Computed values

According to HSEsol, tetragonal calcium zinc nitride Ca$_2$ZnN$_2$ (I4/mmm) (at 16 gigapascals) has a calculated band gap of 1.2 eV. Experimentally, Ca2ZnN2 (crystalline Ca2ZnN2, I4/mmm) at ambient pressure has a band gap of 1.6 eV (powder).
According to GGA-PBEsol, tetragonal copper oxide CuO (P4$_2$/mmc) has a crystallographic density D$_x$ of 6.19 g/cc and a Fermi-level density of states of 0.55 per eV per atom. Measurements on CuO (monoclinic, C2/c) find a density of 6.45 g/cm³ (293 K).
According to r²SCAN, orthorhombic europium hydride EuH$_2$ (Pnma) has a formation enthalpy of -0.7 eV per atom.
At the r²SCAN level, hexagonal molybdenum cobalt silicide Mo$_2$Co$_3$Si (P6$_3$/mmc) shows a crystallographic density D$_x$ of 9.23 g/cc, an E$_{coh}$ of 5.20 eV per atom and a Fermi-level density of states of 1.00 per eV per atom.
According to r²SCAN, rhombohedral Th$_2$GeN$_6$Te (R$\bar{3}$) has a cell volume per atom of 12 Å³/atom.
According to r²SCAN, GdTa2B6 (P63/mmc) has a maximum on-site magnetic moment of 7.02 μB, a magnetization of 0.00 T, a Fermi-level spin polarization magnitude of 0.0 % and an energy of the lowest non-ferromagnetic order relative to the ferromagnetic state of -4 meV per magnetic atom.
At the GGA-PBEsol level, hexagonal La$_2$O$_3$ (-1.2% biaxial strain parallel to (0001)) (remark: without LO-TO splitting) shows a highest-frequency Γ mode without LO–TO splitting of 442 cm^-1. Experiment gives unstrained La2O3 (P-3m1) a highest zone-centre phonon of 408 cm⁻¹ (single crystal, Raman spectroscopy).
According to r2SCAN+rVV10, monoclinic rubidium mercury sulfide RbHgS (C2/c) has a magnetization M of 0.0 μ_B/atom.
According to r2SCANh, tetragonal zinc beryllium nitride ZnBe$_2$N$_2$ (P$\bar{4}$m2) has a calculated minimum direct energy gap of 4.21 eV and a crystallographic density D$_x$ of 4.43 g/cc.
According to PET-OMat-S (machine-learned potential), trigonal AgCuRu intermetallic (P3m1) has a cell volume per atom of 14 Å³/atom.
According to r2SCAN linear response, Monte Carlo, Ra2CoF6 (I4/mmm) has a Néel temperature from linear-response theory of 81 K.
According to G0W0@r2SCAN (with r2SCAN's spin-orbit coupling added), rhombohedral strontium tin sulfide Sr$_3$SnS$_4$ (R3m) has a calculated spin-orbit-corrected G0W0 minimum direct gap of 1.92 eV and a calculated G0W0+SOC direct–fundamental gap difference of 0.00 eV.
According to r²SCAN, orthorhombic barium copper telluride BaCu$_2$Te$_2$ (Pnma) has a crystallographic density D$_x$ of 6.67 g/cc and an E$_{coh}$ of 3.74 eV per atom.
According to r2SCAN+rVV10, Sr2Pr5Pt7 (Cmcm) has a formation enthalpy of -1.1 eV per atom.
At the LDA level, cubic ordered Cd$_{0.25}$Hg$_{0.75}$Te (P$\bar{4}$3m) shows a cell volume per atom of 33 Å³/atom.
At the GGA-PBE level, trigonal Li$_6$TmIr$_2$ intermetallic (P$\bar{3}$m1) (remark: 4f moments left out) shows a magnetization M of 0.0 μ_B/atom.
At the rev-vdW-DF2 level, the (11$\bar{2}$0) face of hexagonal tantalum tungsten nitride TaW$_2$N$_3$ (P$\bar{6}$m2) (7.3 Å thick layer) shows an average DOS within approximately ±0.2 eV of the Fermi level of 0.442 states/eV per atom.
According to HSEsol, monoclinic Cs$_2$Si$_2$S$_5$ (C2/c) has a calculated minimum direct energy gap of 4.32 eV, a crystallographic density D$_x$ of 2.85 g/cc and a formation energy with respect to competing phases of -49 meV/atom.
According to GGA-PBEsol, cubic ordered BaZr$_{0.5}$Ti$_{0.5}$O$_3$ (Fm$\bar{3}$m) (remark: doubtful) has a static dielectric constant ε$_0$ of 101.
At the r2SCAN+rVV10 level, trigonal ZrPa$_2$O$_6$S (P$\bar{3}$m1) shows a crystallographic density D$_x$ of 7.71 g/cc and an E$_{coh}$ of 7.52 eV per atom.
At the r2SCAN+rVV10 level, orthorhombic Zn$_4$Si$_2$O$_7$(OH)$_2$·H$_2$O (Imm2) shows a cell volume per atom of 11 Å³/atom. As measured, it has a volume of 11.46 Å³/atom (70 K, diffraction).
At the HSEsol level, rhombohedral potassium sodium copper phosphide K$_2$NaCu$_3$P$_2$ (R3m) shows a calculated minimum direct energy gap of 1.81 eV, a crystallographic density D$_x$ of 3.47 g/cc and a formation energy with respect to competing phases of 14 meV/atom.
According to r2SCAN, from the optical spectrum, tetragonal KPd$_2$Cd$_2$ intermetallic (I4/mmm) (wavelength: 633, thickness: 10) has a Drude plasma frequency of 4.98 eV.
According to r2SCAN+rVV10, rhombohedral rubidium lead chromium oxide Rb$_2$PbCr$_2$O$_8$ (R$\bar{3}$m) has a crystallographic density D$_x$ of 4.98 g/cc, a formation energy with respect to competing phases of -12 meV/atom and an E$_{coh}$ of 4.71 eV per atom.